Simulation summary

| compound | space group | system | theory | remark | result | observed |
|---|---|---|---|---|---|---|
| Mn<sub>2</sub>BaSb<sub>2</sub> | I4/mmm | - | HSEsol | - | computed least direct gap 0.99 eV | band gap 0.41 eV (tetragonal ThCr2Si2-type, four-probe electrical resistivity) |
| GdTbO2Se | P3m1 | - | DFT-r2SCAN | - | distance to the next valence band of its spin 0.00 eV | - |
| PdIrB | P2<sub>1</sub>/m | - | DFT-r2SCAN | - | states at the Fermi level 0.32 per eV per atom | - |
| amorphous germanium-antimony-tellurium-selenium (8 at.% Ge, 31 at.% Sb, 31 at.% Te and 30 at.% Se) | - | - | DFT-r2SCAN | a learned potential made the glass | static dielectric constant 33.371 | - |
| Pt<sub>12</sub>Pd<sub>3</sub>Ru | P4/mmm | - | r2SCAN with spin–orbit coupling | - | magnetic anisotropy constant -1.80 MJ/m³; magnetic anisotropy energy -2.7 meV per magnetic atom; spin magnetisation 0.24 T | - |
| Ta<sub>2</sub>ZrB<sub>6</sub> | P6/mmm | - | DFT-r2SCAN | - | states at the Fermi level 0.24 per eV per atom | - |
| SnHfS<sub>3</sub> | Pnma | - | r2SCAN+rVV10 | - | volume 24 Å³ per atom | volume 23.42 Å³/atom (diffraction) |
| InBiCs<sub>2</sub>Br<sub>6</sub> | P2<sub>1</sub>/c | - | r2SCAN+rVV10 | - | electrons per atom (filled shells, Cs 5p) 6.0; band centre from the valence band top (filled shells, Cs 5p) -8.70 eV; electrons per atom (filled shells, Bi 6s) 2.0; band centre from the valence band top (filled shells, Bi 6s) -11.08 eV; electrons per atom (filled shells, Bi 6p) 2.1; electrons per atom (filled shells, In 5s) 1.8 | - |
| Ga<sub>3</sub>Fe<sub>3</sub>Mn<sub>2</sub> | Pmmm | - | DFT-r2SCAN | metallic, and in good metals electrons carry most of the heat | electronic thermal conductivity by Wiedemann Franz at 300 K (PBEsol) 22 W/(m K); bulk over shear modulus 2.00; longitudinal sound speed 4.93 km/s; transverse sound speed 2.70 km/s; mean sound speed 3.01 km/s; Debye temperature 382 K; minimum lattice thermal conductivity 1.0 W/(m K) | - |
| EuCr2(P2O7)2 | P-1 | - | DFT-HSE06 | - | computed least direct gap 1.93 eV | - |
| Co<sub>4</sub>VTi<sub>5</sub> | P4/mmm | - | DFT-r2SCAN | - | permittivity at 633 nm (ε1) 10; permittivity at 633 nm (ε2) 21 | - |
| LaNi2Ir | R-3m | - | DFT-r2SCAN | metallic, and in good metals electrons carry most of the heat | bulk over shear modulus 3.27; longitudinal sound speed 4.15 km/s; transverse sound speed 1.93 km/s; mean sound speed 2.18 km/s; Debye temperature 246 K; minimum lattice thermal conductivity 0.64 W/(m K) | - |
| InZn<sub>4</sub>As<sub>3</sub> | R-3m | - | HSE06 with spin–orbit coupling | - | undoped Seebeck coefficient (300 K) -6 μV/K; undoped Seebeck coefficient (600 K) -13 μV/K; undoped Seebeck coefficient (900 K) -18 μV/K | - |
| Cd<sub>3</sub>Be<sub>2</sub>STe<sub>4</sub> | R3m | - | DFT-PBEsol | - | lowest optical phonon at the zone centre (negative if imaginary) -74.49 cm⁻¹ | - |
| half-Heusler LiInGe | F-43m | - | DFT-r2SCAN | - | density of states within about 0.2 eV of the Fermi level 0.009 states/eV per atom; shear modulus (Hill average) 41.56 GPa; Young's modulus (Hill average) 98.00 GPa; elastic constant C11 99.21 GPa; elastic constant C12 26.71 GPa; elastic constant C44 45.53 GPa | - |
| MnLa<sub>2</sub>Ge<sub>3</sub> | Pmm2 | - | DFT-r2SCAN | - | elastic constant (C44) 40.5 GPa; elastic constant (C55) 51.0 GPa; elastic constant (C66) 44.0 GPa | - |
| CsCl-type TcTi | - | - | DFT-r2SCAN | - | electron phonon coupling lambda 0.45; three lowest branches share of lambda 63 %; superconducting temperature 0.88 K; superconducting temperature anisotropic 0.98 K; superconducting temperature by McMillan's formula 1.0 K; superconducting temperature by Allen and Dynes formula 1.0 K | - |
| KInC<sub>2</sub>O<sub>6</sub> | R-3 | - | DFT-r2SCAN | - | rms displacement along one axis at 0 K (K) 0.060 Å; rms displacement along one axis at 0 K (In) 0.037 Å; rms displacement along one axis at 0 K (C) 0.053 Å; rms displacement along one axis at 0 K (O) 0.064 Å | - |
| RaFe2S3 | Amm2 | - | DFT-HSE06 | - | computed band gap 2.2 eV | - |
| Ga<sub>2</sub>CuRh<sub>4</sub>Y | P4/mmm | - | DFT-r2SCAN | - | plasma frequency 3.74 eV; rms Fermi velocity 4.45 ×10⁵ m/s; resistivity times mean free path 16.8 ×10⁻¹⁶ Ω m²; lowest plasma frequency 3.23 eV; highest plasma frequency 3.97 eV; resistivity times mean free path along best axis 15.4 ×10⁻¹⁶ Ω m² | - |
| M'-yttrium orthotantalate | - | tantalum-on-yttrium antisite defect (Ta<sub>Y</sub>) | r2SCAN with HSE06 band edges | - | transition level above valence band (+2/+1) 4.01 eV; transition level below conduction band (+2/+1) 1.67 eV; transition level above valence band (+1/0) 4.80 eV; transition level below conduction band (+1/0) 0.88 eV; transition level above valence band (0/-1) 4.94 eV; transition level below conduction band (0/-1) 0.74 eV | - |
| ZnCoMn | P3m1 | - | DFT-r2SCAN | - | absorption of a small sphere in water (400 to 700 nm) 18 μm²/μm³; absorption of a small sphere in water (700 to 1350 nm) 6.8 μm²/μm³ | - |
| Al<sub>4</sub>Ag<sub>5</sub>Ba<sub>2</sub>Ge | Amm2 | - | DFT-r2SCAN | - | electrons per atom (filled shells, Ge 4s) 1.5; band centre from the Fermi level (filled shells, Ge 4s) -8.43 eV; electrons per atom (filled shells, Ge 4p) 3.3; band centre from the Fermi level (filled shells, Ge 4p) -3.02 eV | - |
| SnCuAgTe<sub>3</sub> | P2<sub>1</sub>/m | - | r2SCAN+rVV10 | - | computed band gap with spin-orbit coupling 0.00 eV | - |